Q: What does r2SCAN+rVV10 give for body-centered cubic V (100) grown on orthorhombic Na3AgO2 (110) (remark: this method failed a lab check: work of separation)?
A: The W_sep is 1.64 J m-2.

Q: What does DFT-r2SCAN give for KAg2PS4 (I-42m)?
A: The ⟨q_Bader⟩(K) is 0.84 e, the ⟨q_Bader⟩(Ag) is 0.45 e, the ⟨q_Bader⟩(P) is 1.53 e and the ⟨q_Bader⟩(S) is -0.81 e.

Q: What does DFT-HSE06 give for a neutral Ru antisite on the Al site (RuAl) (8-fold site) in Al3Fe2Ru (P4/mmm) (periodic cell with 24 atoms)?
A: The average DOS within approximately ±0.4 eV of the Fermi level is 0.310 states/eV per atom, the spin polarization near E_F is -23.11 %, the net μ_spin per cell is 21.95 Bohr magnetons and the maximum site-projected spin moment is 2.752 Bohr magnetons.

Task: estimate the DFT-HSE06 result for MnFeV4O12 (C2).
Answer: theoretical minimum direct energy gap 1.96 eV

Q: What does r2SCAN+U+rVV10 give for V3As2O9 (P4bm)?
A: The magnetization M is 0.00 μ_B/atom.

Q: What does r2SCAN+rVV10 give for BaSrPdGa (R3m)?
A: The unscreened Drude ħω_p is 3.30 eV, the smallest principal Drude plasma energy ħω_p is 2.78 eV, the energy of the lowest-lying plasmon is 6.38 eV, the plasmonic FOM (−Re ε/Im ε) at 633 nm is 0.77, the solar absorptance of an opaque sample is 40 % and the luminous transmittance of a 10 nm thick film is 51 %.

Q: What does DFT-r2SCAN give for MgZn2-type Re2Y?
A: The elastic shear modulus is 55 GPa and the Young modulus is 151 GPa.

Q: What does r2SCAN+U give for Fe2MnF8 (I-42m)?
A: The formation enthalpy is -2.69 eV per atom.

Task: estimate the DFT-r2SCAN result for Ca2MnIr2 (C2/c).
Answer: formation enthalpy -0.44 eV per atom

Experiment gives Tb3In5S12 (P21/m) a volume of 22.64 Å³/atom (diffraction).
Task: estimate the DFT-r2SCAN result for Tb3In5S12 (P21/m).
Answer: V/N 22.6 A^3/atom

When PdF2 (P42/mnm) is measured, the density is 5.8 g/cm³ (tetragonal). When PdF2 (phase not stated) is measured, the cohesive energy is 3.46 eV per atom (heats of formation).
Q: What does DFT-r2SCAN give for tetragonal PdF2?
A: The energy above the ground-state hull is 0.0 meV atom⁻¹, the cohesive energy is 3.36 eV per atom and the density is 5.69 g/cc.

Task: estimate the DFT-HSE06 result for Ir3Mn (Cmcm) (remark: doubtful: it includes the strain energy of another functional's geometry).
Answer: formation enthalpy -0.10 eV per atom